| Element | Electron affinity (kJ/mol) |
|---|---|
| chlorine | 349 |
| argon | unbound |